First-principles data

We ran DFT-PBE on ScYGaN3 (space group #156) and found that its θ_D from elastic constants is 572.4 K.
We ran DFT-PBE on Hf2Ir (space group #140) and found that its average DOS within approximately ±0.4 eV of the Fermi level is 0.928 states/eV per atom.
When AgIn (space group P-3m1) is calculated with DFT-PBEsol, the average volume per atom is 20.5 Å3/atom.
When Pt (space group Fm-3m) (+1.2% biaxial strain in the (001) plane) is calculated with GFN1-xTB (tight binding), the elastic strain energy is 0.411 meV per atom and the half-trace of the in-plane stress tensor (compression negative) is 0.284 GPa.
When CaC2 (space group I4/mmm) is calculated with SCAN, the calculated smallest direct gap is 2.717 eV.
When Ta6Sn2B (space group #189) is calculated with DFT (r2SCAN), the average volume per atom is 17.5 Å3/atom.
When the (110) surface of chalcopyrite BeSiAs2 (space group I-42d) (15.1 Å film) is calculated with HSE06@PBE, the surface ionization potential (IP) is 5.51 eV.
We ran DFT-PBE on LuCu5S4 (space group P21/m) and found that its formation enthalpy is -0.57 eV/atom.
When LiSn3Se4 (space group #221) is calculated with r2SCAN+rVV10, the average volume per atom is 24.5 Å3/atom.
When AgCrGeS4 (space group #6) is calculated with DFT (r2SCAN), the average electron effective mass is 0.74 m_e.
Measurements on BeO (wurtzite, P63mc) find a band gap of 10.6 eV. We ran GW (G0W0@PBE) on beta-BeO and found that its calculated VBM–CBM gap is 9.98 eV.
Experimentally, NaRhO2 (R-3m) has a volume of 10.75 Å³/atom (diffraction). We ran DFT-PBEsol on O3-NaRhO2 (space group #166) and found that its average volume per atom is 10.8 Å3/atom.
As measured, Mg2Sn (Fm-3m) at ambient pressure has a volume of 25.73 Å³/atom (diffraction). When cubic Mg2Sn (2 GPa) is calculated with revPBE, the average volume per atom is 25.9 Å3/atom.
We ran DFT (r2SCAN) on TaP (space group #189) and found that its average DOS within approximately ±0.2 eV of the Fermi level is 0.324 states/eV per atom.
Measurements on MoP (P-6m2) find a bulk modulus of 213 GPa (WC-type hexagonal, powder, 300 K, high-pressure synchrotron XRD). When MoP (space group P-6m2) is calculated with PET-OMAD-S (machine-learned potential), the K_0 is 218 GPa.
When Al (Fm-3m) is measured, the volume is 16.41 Å³/atom (diffraction). We ran MACE-MPA-0 (machine-learned potential) on hcp Al (space group #194) and found that its average volume per atom is 16.5 Å3/atom.
When Ba2AuIrO6 (space group #87) is calculated with DFT (r2SCAN), the average volume per atom is 14.4 Å3/atom.
We ran DFT (r2SCAN) on SrEu2Cl6 (space group Immm) and found that its average volume per atom is 28.1 Å3/atom.
We ran anisotropic Eliashberg theory in PBEsol on BaAg2Zn (space group R-3m) and found that its anisotropic Eliashberg T_c is 0.4 K.
When Sc4O4SeS (space group #194) is calculated with hybrid DFT (HSE06), the calculated VBM–CBM gap is 2.18 eV.
When TiGeO4 (space group Cmmm) is calculated with DFT (r2SCAN), the ion-clamped dielectric constant is 5.38, the lowest zone-centre optical mode frequency is 118 1/cm and the highest Γ-point phonon frequency including LO–TO splitting is 826 1/cm.
We ran DFT (r2SCAN) on Ba2CrNbO6 (space group Fm-3m) and found that its energy liberated on incorporation of CO2 is 1.43 eV per molecule and its first-step gravimetric CO2 capacity is 6.4 %.
When TiRe2Al (space group Fm-3m) is calculated with DFT (r2SCAN), the magnetic moment is 0.00 μB per atom.
We ran PBEsol with the coupling to phonons on ThPt2B2C (space group I4/mmm) and found that its γ is 12.05 mJ/(mol K²).
Measurements on unstrained WIr (Pmma) find a volume of 14.78 Å³/atom (diffraction). We ran DFT-PBEsol on B19 WIr (biaxial ε_∥ = +1.5%, (001) plane) and found that its average volume per atom is 15.0 Å3/atom.
When Sc6Rh30Ge19 (space group #174) is calculated with DFT (r2SCAN), the density is 9.35 g cm⁻³, the energy relative to the most stable decomposition products is 13 meV per atom, the crystal binding energy relative to isolated atoms is 5.47 eV/atom and the N(E_F) is 0.36 per eV per atom.
We ran r2SCAN+U on ramsdellite MnO2 (space group #62) and found that its ferromagnetic stabilization energy relative to the lowest competing magnetic order is -25 meV per magnetic atom.
We ran DFT-PBEsol on LiIS3 (space group P63) and found that its static ε_r is 60.5.
We ran DFT (r2SCAN) on Rb3Mn2O8 (space group #166) and found that its formation enthalpy is -1.73 eV/atom.
Measurements on AuIn2 (Fm-3m) find a formation enthalpy of -18 kcal/mol (298.15 K). We ran DFT (r2SCAN) on AuIn2 (space group Fm-3m) and found that its formation enthalpy is -0.31 eV/atom.
As measured, Fe2O3 (α, R-3c) has a Curie-Weiss temperature of -2940 K (from susceptibility well above the Néel temperature). We ran PBE+U linear response on Fe2O3 (space group #11) (transition: Néel) and found that its Curie-Weiss temperature from linear response is -1391 K.
When CaBiHg2F7 (space group #1) is calculated with DFT (r2SCAN), the average volume per atom is 17.5 Å3/atom.